Calculations on hcp Ru (P63/mmc) with DFT (r2SCAN) yield a lowest zone-centre optic mode frequency (negative when imaginary) of 192.2 cm⁻¹, a direction-averaged CLTE at 300 K of 6.034 ppm/K, a basal-plane linear expansion coefficient α⊥ at 300 K of 5.423 ppm/K, a linear expansion coefficient α∥c at 300 K of 7.256 ppm/K, a mode-averaged Grüneisen parameter at T = 300 K of 2.131 and a Cp at 300 K of 23.88 J/(mol K). As measured, Ru (P63/mmc) has a linear thermal expansion coefficient of 6.4 10⁻⁶/K (298 K), a linear thermal expansion coefficient of 6.7 10⁻⁶/K (hcp, in the basal plane, 300 K), a linear thermal expansion coefficient of 8.8 10⁻⁶/K (hexagonal, along c, 323 K) and a heat capacity of 24.3 J/(mol K) (hcp, 273 K).

Calculations on ordered CaSe₀.₂₅Te₀.₇₅ (Cmmm) with DFT (PBEsol) yield a lowest zone-centre optic mode frequency (negative when imaginary) of 58.35 cm⁻¹, a ⟨ε∞⟩ of 6.680, a direction-averaged CLTE at 300 K of 15.69 ppm/K, a mode-averaged Grüneisen parameter at T = 300 K of 1.502, a Cp at 300 K of 49.12 J/(mol K) and an entropy S at T = 298.15 K of 78.38 J/(mol K).

Calculations on MgPd₂Pt (P4/mmm) with PET-OMAD-S (machine-learned potential) yield a lowest zone-centre optic mode frequency (negative when imaginary) of 137.1 cm⁻¹, a direction-averaged CLTE at 300 K of 8.014 ppm/K, a mode-averaged Grüneisen parameter at T = 300 K of 1.563, a Cp at 300 K of 95.16 J/(mol K) and an entropy S at T = 298.15 K of 136.16 J/(mol K).

With PET-OMAD-S (machine-learned potential), we obtain for alpha-GaCuO₂ a lowest zone-centre optic mode frequency (negative when imaginary) of 121.5 cm⁻¹, a direction-averaged CLTE at 300 K of 7.346 ppm/K, a basal-plane linear expansion coefficient α⊥ at 300 K of 10.98 ppm/K, a linear expansion coefficient α∥c at 300 K of 0.084 ppm/K, a mode-averaged Grüneisen parameter at T = 300 K of 1.140 and a Cp at 300 K of 78.56 J/(mol K).

With DFT (PBEsol), we obtain for ordered Hf₀.₅Zr₀.₅O₂ (P2₁/m) a lowest zone-centre optic mode frequency (negative when imaginary) of 88.43 cm⁻¹, a direction-averaged CLTE at 300 K of 6.730 ppm/K, a mode-averaged Grüneisen parameter at T = 300 K of 1.268, a Cp at 300 K of 56.43 J/(mol K) and an entropy S at T = 298.15 K of 53.61 J/(mol K).

Calculations on SnHf2SiO8 (Immm) with DFT (PBEsol) yield a lowest zone-centre optic mode frequency (negative when imaginary) of 44.31 cm⁻¹, a ⟨ε∞⟩ of 4.471, a direction-averaged CLTE at 300 K of 4.088 ppm/K, a mode-averaged Grüneisen parameter at T = 300 K of 0.997, a Cp at 300 K of 220.3 J/(mol K) and an entropy S at T = 298.15 K of 206.8 J/(mol K).

With PET-OMAD-S (machine-learned potential), we obtain for AgGaTe2 (P-4m2) a lowest zone-centre optic mode frequency (negative when imaginary) of 41.54 cm⁻¹, a direction-averaged CLTE at 300 K of 7.548 ppm/K, a mode-averaged Grüneisen parameter at T = 300 K of 0.790, a Cp at 300 K of 97.24 J/(mol K) and an entropy S at T = 298.15 K of 178.16 J/(mol K). When AgGaTe2 (I-42d) is measured, the standard entropy is 186.8 J/(mol K) (298 K, EMF). When AgGaTe2 (chalcopyrite, I-42d) is measured, the linear thermal expansion coefficient is 9.12 10⁻⁶/K (301 K, average over axes, X-ray powder diffraction).

With DFT (PBEsol), we obtain for TaSiC2 (P63mc) a lowest zone-centre optic mode frequency (negative when imaginary) of 64.18 cm⁻¹, a direction-averaged CLTE at 300 K of 2.193 ppm/K, a mode-averaged Grüneisen parameter at T = 300 K of 0.582, a Cp at 300 K of 69.12 J/(mol K) and an entropy S at T = 298.15 K of 68.72 J/(mol K).

With DFT (LDA), we obtain for ordered Sn₀.₅Si₀.₅O₂ (Cmmm) a lowest zone-centre optic mode frequency (negative when imaginary) of 134.5 cm⁻¹, a direction-averaged CLTE at 300 K of 3.752 ppm/K, a mode-averaged Grüneisen parameter at T = 300 K of 1.009, a Cp at 300 K of 50.46 J/(mol K) and an entropy S at T = 298.15 K of 41.43 J/(mol K).

With DFT (r2SCAN), we obtain for LuCN₂F (Cmcm) a lowest zone-centre optic mode frequency (negative when imaginary) of 98.62 cm⁻¹, a direction-averaged CLTE at 300 K of 11.33 ppm/K, a mode-averaged Grüneisen parameter at T = 300 K of 1.270, a Cp at 300 K of 88.45 J/(mol K) and an entropy S at T = 298.15 K of 93.20 J/(mol K).

Calculations on Ir₂Ru (P3̄m1) with PET-OMAD-S (machine-learned potential) yield a lowest zone-centre optic mode frequency (negative when imaginary) of 101.0 cm⁻¹, a direction-averaged CLTE at 300 K of 6.625 ppm/K, a basal-plane linear expansion coefficient α⊥ at 300 K of 6.345 ppm/K, a linear expansion coefficient α∥c at 300 K of 7.185 ppm/K, a mode-averaged Grüneisen parameter at T = 300 K of 2.524 and a Cp at 300 K of 72.09 J/(mol K).

Calculations on Al₃Ru (Pm3̄n) with PET-OMAD-S (machine-learned potential) yield a lowest zone-centre optic mode frequency (negative when imaginary) of 131.3 cm⁻¹, a direction-averaged CLTE at 300 K of 12.16 ppm/K, a mode-averaged Grüneisen parameter at T = 300 K of 2.052, a Cp at 300 K of 90.24 J/(mol K) and an entropy S at T = 298.15 K of 104.36 J/(mol K).

With PET-OMAD-S (machine-learned potential), we obtain for HfTe₄ (P4/mcc) a lowest zone-centre optic mode frequency (negative when imaginary) of 60.84 cm⁻¹, a direction-averaged CLTE at 300 K of 8.390 ppm/K, a mode-averaged Grüneisen parameter at T = 300 K of 0.638, a Cp at 300 K of 122.30 J/(mol K) and an entropy S at T = 298.15 K of 218.10 J/(mol K).

With DFT (r2SCAN), we obtain for Ca₃NF₃ (Pm3̄m) a lowest zone-centre optic mode frequency (negative when imaginary) of 138.1 cm⁻¹, a direction-averaged CLTE at 300 K of 11.47 ppm/K, a mode-averaged Grüneisen parameter at T = 300 K of 1.237, a Cp at 300 K of 154.00 J/(mol K) and an entropy S at T = 298.15 K of 167.16 J/(mol K).

With DFT (PBEsol), we obtain for Al₂NiMg (Cmcm) a lowest zone-centre optic mode frequency (negative when imaginary) of 137.4 cm⁻¹, a direction-averaged CLTE at 300 K of 12.83 ppm/K, a mode-averaged Grüneisen parameter at T = 300 K of 1.472, a Cp at 300 K of 92.36 J/(mol K) and an entropy S at T = 298.15 K of 102.28 J/(mol K).

Calculations on SnHf₃O₈ (P4̄3m) with PET-OMAD-S (machine-learned potential) yield a lowest zone-centre optic mode frequency (negative when imaginary) of 110.1 cm⁻¹, a direction-averaged CLTE at 300 K of 7.542 ppm/K, a mode-averaged Grüneisen parameter at T = 300 K of 1.733, a Cp at 300 K of 232.3 J/(mol K) and an entropy S at T = 298.15 K of 241.3 J/(mol K). Experiment gives SnHf3O8 (alloy, Pbcn) a linear thermal expansion coefficient of 4 10⁻⁶/K (303 to 1073 K, approximate mean over 30 to 800 degC).

Calculations on AlGa₂SbAs₂ (Cm) with DFT (PBEsol) yield a lowest zone-centre optic mode frequency (negative when imaginary) of 62.79 cm⁻¹, a direction-averaged CLTE at 300 K of 4.987 ppm/K, a mode-averaged Grüneisen parameter at T = 300 K of 0.610, a Cp at 300 K of 138.90 J/(mol K) and an entropy S at T = 298.15 K of 201.90 J/(mol K).

Calculations on RuNbWTa (F4̄3m) with PET-OMAD-S (machine-learned potential) yield a lowest zone-centre optic mode frequency (negative when imaginary) of 140.0 cm⁻¹, a direction-averaged CLTE at 300 K of 6.537 ppm/K, a mode-averaged Grüneisen parameter at T = 300 K of 1.919, a Cp at 300 K of 95.48 J/(mol K) and an entropy S at T = 298.15 K of 133.24 J/(mol K).

With PET-OMAD-S (machine-learned potential), we obtain for wurtzite InAs (P6₃mc) a lowest zone-centre optic mode frequency (negative when imaginary) of 40.24 cm⁻¹, a direction-averaged CLTE at 300 K of 6.699 ppm/K, a basal-plane linear expansion coefficient α⊥ at 300 K of 7.459 ppm/K, a linear expansion coefficient α∥c at 300 K of 5.178 ppm/K, a mode-averaged Grüneisen parameter at T = 300 K of 0.750 and a Cp at 300 K of 47.86 J/(mol K). Experimentally, InAs (F-43m) has a linear thermal expansion coefficient of 5.3 10⁻⁶/K (298 K), a linear thermal expansion coefficient of 4.7 10⁻⁶/K (300 K), a Grüneisen parameter of 0.54 (298 K) and a heat capacity of 47.8 J/(mol K) (single crystal, 298 K). Experimentally, InAs (zincblende, F-43m) has a linear thermal expansion coefficient of 4.5 10⁻⁶/K (300 K).

With DFT (PBEsol), we obtain for FeAsS (P2₁/c) a lowest zone-centre optic mode frequency (negative when imaginary) of 142.8 cm⁻¹, a direction-averaged CLTE at 300 K of 7.144 ppm/K, a mode-averaged Grüneisen parameter at T = 300 K of 1.398, a Cp at 300 K of 63.78 J/(mol K) and an entropy S at T = 298.15 K of 61.14 J/(mol K). In the lab, it shows a linear thermal expansion coefficient of 10.3 10⁻⁶/K (300 to 673 K, in situ synchrotron X-ray diffraction), a heat capacity of 68.44 J/(mol K) (arsenopyrite, 298 K) and a standard entropy of 68.49 J/(mol K) (298.15 K, integrated low-temperature calorimetric heat capacity).

Calculations on AlNi₂Mg (Fm3̄m) with PET-OMAD-S (machine-learned potential) yield a lowest zone-centre optic mode frequency (negative when imaginary) of 159.0 cm⁻¹, a direction-averaged CLTE at 300 K of 13.89 ppm/K, a mode-averaged Grüneisen parameter at T = 300 K of 1.763, a Cp at 300 K of 91.60 J/(mol K) and an entropy S at T = 298.15 K of 107.08 J/(mol K).

Calculations on AlAgTe₂ (P4̄m2) with DFT (r2SCAN) yield a lowest zone-centre optic mode frequency (negative when imaginary) of 42.79 cm⁻¹, a direction-averaged CLTE at 300 K of 7.012 ppm/K, a mode-averaged Grüneisen parameter at T = 300 K of 0.787, a Cp at 300 K of 95.12 J/(mol K) and an entropy S at T = 298.15 K of 167.20 J/(mol K).

With DFT (PBEsol), we obtain for SnSr₂ (Fm3̄m) a lowest zone-centre optic mode frequency (negative when imaginary) of 108.4 cm⁻¹, a direction-averaged CLTE at 300 K of 14.90 ppm/K, a mode-averaged Grüneisen parameter at T = 300 K of 1.220, a Cp at 300 K of 74.79 J/(mol K) and an entropy S at T = 298.15 K of 141.72 J/(mol K).

Calculations on chalcopyrite InAgTe₂ with PET-OMAD-S (machine-learned potential) yield a lowest zone-centre optic mode frequency (negative when imaginary) of 32.07 cm⁻¹, a direction-averaged CLTE at 300 K of 11.73 ppm/K, a mode-averaged Grüneisen parameter at T = 300 K of 1.149, a Cp at 300 K of 98.44 J/(mol K) and an entropy S at T = 298.15 K of 188.36 J/(mol K). When it is measured, the linear thermal expansion coefficient is 4.3 10⁻⁶/K (chalcopyrite, polycrystal).

With DFT (PBEsol), we obtain for ZrSe (P4/nmm) a lowest zone-centre optic mode frequency (negative when imaginary) of 68.45 cm⁻¹, a direction-averaged CLTE at 300 K of 11.94 ppm/K, a mode-averaged Grüneisen parameter at T = 300 K of 1.572, a Cp at 300 K of 49.00 J/(mol K) and an entropy S at T = 298.15 K of 68.08 J/(mol K).

Calculations on GaSc₃O (Pm3̄m) with DFT (PBEsol) yield a lowest zone-centre optic mode frequency (negative when imaginary) of 149.2 cm⁻¹, a direction-averaged CLTE at 300 K of 10.50 ppm/K, a mode-averaged Grüneisen parameter at T = 300 K of 1.564, a Cp at 300 K of 112.65 J/(mol K) and an entropy S at T = 298.15 K of 132.00 J/(mol K).

With DFT (r2SCAN), we obtain for AuCa₂Sb (Fm3̄m) a lowest zone-centre optic mode frequency (negative when imaginary) of 44.43 cm⁻¹, a direction-averaged CLTE at 300 K of 22.56 ppm/K, a mode-averaged Grüneisen parameter at T = 300 K of 2.145, a Cp at 300 K of 101.24 J/(mol K) and an entropy S at T = 298.15 K of 186.96 J/(mol K).

With PET-OMAD-S (machine-learned potential), we obtain for HfSnSi₂O₈ (Cmmm) a lowest zone-centre optic mode frequency (negative when imaginary) of 84.16 cm⁻¹, a direction-averaged CLTE at 300 K of 4.450 ppm/K, a mode-averaged Grüneisen parameter at T = 300 K of 1.125, a Cp at 300 K of 208.8 J/(mol K) and an entropy S at T = 298.15 K of 176.3 J/(mol K).

Calculations on SrCuSeF (P4/nmm) with PET-OMAD-S (machine-learned potential) yield a lowest zone-centre optic mode frequency (negative when imaginary) of 52.00 cm⁻¹, a direction-averaged CLTE at 300 K of 23.36 ppm/K, a mode-averaged Grüneisen parameter at T = 300 K of 1.974, a Cp at 300 K of 98.48 J/(mol K) and an entropy S at T = 298.15 K of 146.40 J/(mol K).

Calculations on CdZnSeTe (R3m) with PET-OMAD-S (machine-learned potential) yield a lowest zone-centre optic mode frequency (negative when imaginary) of 36.08 cm⁻¹, a direction-averaged CLTE at 300 K of 7.170 ppm/K, a mode-averaged Grüneisen parameter at T = 300 K of 0.747, a Cp at 300 K of 96.64 J/(mol K) and an entropy S at T = 298.15 K of 167.48 J/(mol K).

With PET-OMAD-S (machine-learned potential), we obtain for alpha-CdSO₄ (at 2 GPa) a lowest zone-centre optic mode frequency (negative when imaginary) of 62.50 cm⁻¹, a direction-averaged CLTE at 300 K of 8.083 ppm/K, a mode-averaged Grüneisen parameter at T = 300 K of 0.750, a Cp at 300 K of 102.18 J/(mol K) and an entropy S at T = 298.15 K of 125.40 J/(mol K). As measured, CdSO4 (Pmn21) at ambient pressure has a heat capacity of 99.6 J/(mol K) (298.15 K, calorimetry). As measured, CdSO4 (orthorhombic, Pmn21) at ambient pressure has a standard entropy of 123 J/(mol K) (298 K).

With DFT (r2SCAN), we obtain for Ti2MoAl (P4/mmm) a lowest zone-centre optic mode frequency (negative when imaginary) of 175.4 cm⁻¹, a direction-averaged CLTE at 300 K of 7.221 ppm/K, a mode-averaged Grüneisen parameter at T = 300 K of 1.316, a Cp at 300 K of 92.68 J/(mol K) and an entropy S at T = 298.15 K of 104.72 J/(mol K).